Simulation summary

At the DFT-LDA level, CrHfF6 in I4/mmm, No. 139 (remark: without LO-TO splitting) shows a top zone-centre optical mode of 680 cm⁻¹. At the DFT (r2SCAN) level, Ba2ZnSe2F2 in P-4m2, No. 115 (remark: without LO-TO splitting) shows a top zone-centre optical mode of 288 cm⁻¹. According to DFT-LDA, RbMgBi in P4/nmm, No. 129 (remark: without LO-TO splitting) has a top zone-centre optical mode of 247 cm⁻¹. At the DFT (r2SCAN) level, TlScF6 in R-3, No. 148 (under 20 GPa) (remark: without LO-TO splitting) shows a top zone-centre optical mode of 629 cm⁻¹. At the DFT (r2SCAN) level, Na4SrP2 in R-3m, No. 166 (remark: without LO-TO splitting) shows a top zone-centre optical mode of 263 cm⁻¹. At the PBEsol+U level, TiV2O4 in Fd-3m, No. 227 (remark: without LO-TO splitting) shows a top zone-centre optical mode of 685 cm⁻¹. At the PET-MAD-S 1.6 (machine-learned potential) level, FrCs4HBr4 in I4/m (-1.5% uniaxial strain along [100]) (remark: without LO-TO splitting) shows a top zone-centre optical mode of 413 cm⁻¹. According to Tersoff (force field), BeO in P42/mnm (+2% uniaxial strain along [110]) (remark: without LO-TO splitting) has a top zone-centre optical mode of 1968 cm⁻¹. As measured, unstrained BeO (bromellite, P63mc) has a highest zone-centre phonon of 1097 cm⁻¹ (Raman). According to DFT (PBEsol), FeRh2Al3 in P4/mmm, No. 123 (remark: without LO-TO splitting) has a top zone-centre optical mode of 396 cm⁻¹. At the DFT (r2SCAN) level, HgAs2O6 in P-31m, No. 162 (remark: without LO-TO splitting) shows a top zone-centre optical mode of 736 cm⁻¹. According to DFT (PBEsol), HfCoGe2 in P4/nmm (+4.5% biaxial strain in the (110) plane) (remark: without LO-TO splitting) has a top zone-centre optical mode of 304 cm⁻¹. According to DFT (r2SCAN), MgO (+3% shear deformation between [001] and [110]) (remark: without LO-TO splitting) has a top zone-centre optical mode of 399 cm⁻¹. Experimentally, unstrained MgO (rocksalt, Fm-3m) has a highest zone-centre phonon of 396 cm⁻¹ (single crystal, 300 K, infrared spectroscopic ellipsometry). According to DFT (PBEsol), BaTiV2O8 in P-3m1, No. 164 (remark: without LO-TO splitting) has a top zone-centre optical mode of 975 cm⁻¹. According to DFT (r2SCAN), RbZn2(HPO4)(PO4) in P-1, No. 2 (remark: without LO-TO splitting) has a top zone-centre optical mode of 3042 cm⁻¹. According to DFT (r2SCAN), Ag5Cu3 in P4/mmm, No. 123 (remark: without LO-TO splitting) has a top zone-centre optical mode of 221 cm⁻¹. According to EAM (force field), L10 NiPt (remark: without LO-TO splitting) has a top zone-centre optical mode of 245 cm⁻¹. According to DFT (r2SCAN), filled beta-cristobalite-type CsTaN2 in Fd-3m (remark: without LO-TO splitting) has a top zone-centre optical mode of 1124 cm⁻¹. At the SevenNet-l3i5+D3(BJ) (machine-learned potential) level, Be3Hg2ZnSe6 in P3m1, No. 156 (at the lattice parameters of Be3Hg2ZnS6) (remark: without LO-TO splitting) shows a top zone-centre optical mode of 639 cm⁻¹. According to DFT (PBEsol), Rb2KTcO4 in I-4, No. 82 (under 7.5 GPa) (remark: without LO-TO splitting) has a top zone-centre optical mode of 830 cm⁻¹. According to DFT (PBEsol), PbSnS3 in Cmcm, No. 63 (remark: without LO-TO splitting) has a top zone-centre optical mode of 315 cm⁻¹. According to r²SCAN+rVV10, PbC10N2H8Br2 in C2/m, No. 12 (remark: without LO-TO splitting) has a top zone-centre optical mode of 3197 cm⁻¹. At the r²SCAN+rVV10 level, C14H10HgN6S2 in C2/c, No. 15 (remark: without LO-TO splitting) shows a top zone-centre optical mode of 3221 cm⁻¹. At the PET-MAD-S 1.6+D3(BJ) (machine-learned potential) level, Al3B2As5 in Imm2 (+1.5% biaxial strain in the (100) plane) (remark: without LO-TO splitting) shows a top zone-centre optical mode of 587 cm⁻¹. According to r²SCAN+rVV10, Bi2In4S9 in P21/m (remark: without LO-TO splitting) has a top zone-centre optical mode of 364 cm⁻¹.